tetragonal Au2 Cu2 In1 Sn1 (I4mm) by HSE -> lowest ω_opt(Γ) (< 0 if imaginary) 54.72 cm⁻¹
Ba6RhPd3 (P21/c) by r²SCAN -> atomic volume 37.0 Å³/atom
tetragonal Bi1 In2 Sr5 (I4/mcm) by r²SCAN -> first-neighbor distance r(In–In) 2.93 angstrom, dNN(Sr–In) 3.45 angstrom, dNN(Sr–Bi) 3.70 angstrom
chalcopyrite AgGaSe2 (I-42d) by GGA-PBE -> enthalpy of formation -0.45 eV/atom [observed: formation enthalpy -239.4 kJ/mol (298 K, EMF)]
orthorhombic B1 F8 Sb1 (Cmcm) by r²SCAN+rVV10 -> enthalpy of formation -2.63 eV/atom
triclinic La2 O7 Pb4 (P-1) by r²SCAN+rVV10 -> bulk modulus 33 GPa
tetragonal Am2 Ra1 S5 Zn1 (I4/mcm) by r²SCAN -> average atomic basin volume of radium from Bader analysis 28.6 Å^3, average atomic basin volume of zinc from Bader analysis 12.5 Å^3, average atomic basin volume of americium from Bader analysis 19.7 Å^3, average atomic basin volume of sulfur from Bader analysis 26.1 Å^3
trigonal Mn1 O6 Se1 Sr1 (P312) by r²SCAN+U -> highest magnetic moment on any atom 2.58 Bohr magnetons, net magnetization 0.00 T, E(lowest non-FM order) − E(FM) -1 meV per magnetic atom
rhombohedral S2 Sc3 (R-3m) by r²SCAN+rVV10 -> net spin moment 0.20 μB/atom
trigonal Al3 As2 In3 P4 (P3m1), (0001) plane strained biaxially by +2% by AM05 -> calculated band gap 0.92 eV
triclinic Cr2 Ir1 Ni9 (P-1) by r²SCAN -> atomic volume 11.2 Å³/atom
monoclinic Br6 Cs1 Pu1 Rb2 (P21/c) by r²SCAN+U -> m(Pu) 4.81 Bohr magnetons
monoclinic Ag2 Hg1 Se1 Si1 Te3 (Cm) by r²SCAN+rVV10 -> elastic stiffness constant C46 -1.1 GPa
orthorhombic La1 N2 O1 Ta1 (Fmmm), (100) plane strained biaxially by +0.5% by r²SCAN -> atomic volume 13.2 Å³/atom
rhombohedral Bi1 La1 Sb1 Y1 (R3m), +2% strain along [11-20], no Poisson relaxation by r²SCAN -> density of states N(E) averaged over approximately EF ± 0.2 eV 0.101 states/eV per atom, E_strained − E_unstrained 3.971 meV/atom, longitudinal stress in uniaxial tension (+) or compression (−) 1.887 GPa
monoclinic Al1 La2 Sn1 (P21/m) by r²SCAN -> elastic stiffness constant C44 54.4 GPa, elastic stiffness constant C55 28.9 GPa, elastic stiffness constant C66 29.5 GPa, elastic stiffness constant C15 -5.7 GPa, elastic stiffness constant C25 4.0 GPa, elastic stiffness constant C35 -1.6 GPa
tetragonal Cu1 La2 N1 Ru1 (P4/mmm) by r²SCAN -> average La Bader charge 1.45 e, average Ru Bader charge -0.41 e, average Cu Bader charge -1.02 e, average N Bader charge -1.48 e
AuSi (P63/mmc) by r²SCAN -> atomic volume 17.9 Å³/atom
hexagonal B4 Ru1 W1 (P-6m2) by r²SCAN -> elastic shear modulus 223 GPa, Young's modulus of elasticity 541 GPa
triclinic C4H8N4O2 (P-1) by r²SCAN+rVV10 -> hole mass 15° off [011] 3.6 mₑ, hole mass 25° off [1−10] 5.8 mₑ, m* of holes at 27° from the a-axis 7.7 mₑ
SrAl2O4 (P21/m) by HSE -> atomic volume 11.1 Å³/atom [observed: SrAl2O4 (P21): volume 13.71 Å³/atom (diffraction)]
CaCr2O6 (C2/m) by r²SCAN+U shifted to the HSE06 gap -> direct absorption edge (α = 1 μm⁻¹) 2.80 eV, calculated excess of the optical onset over the energy gap 0.24 eV, direct absorption edge (α = 10 μm⁻¹) 2.98 eV, α_direct at λ = 589 nm 0.00 per μm, theoretical maximum power conversion efficiency of a 0.5 μm thick solar cell from direct absorption 6.0 %
orthorhombic Cu4 S3 Sr1 (Cmcm) by r²SCAN -> conduction-band density-of-states effective mass 0.32 mₑ, Nc at 300 K 4.6e+18 cm^-3, energy offset of the second conduction band from the first 1.28 eV, hole effective mass 0.52 mₑ, m*_DOS,h 0.86 mₑ, effective density of states at the valence band edge at 300 K 2e+19 cm^-3
tetragonal B2 Mn2 Ni1 Rh5 (P4/mbm) by r²SCAN -> electric field gradient (EFG) Vzz at manganese nuclei -1.59 ×10²¹ V/m², EFG asymmetry parameter η at the Mn site 0.46, Mn quadrupolar coupling magnitude 12.7 MHz, highest Mn NQR frequency 3.66 MHz, electric field gradient (EFG) Vzz at nickel nuclei 1.99 ×10²¹ V/m², EFG asymmetry parameter η at the Ni site 0.15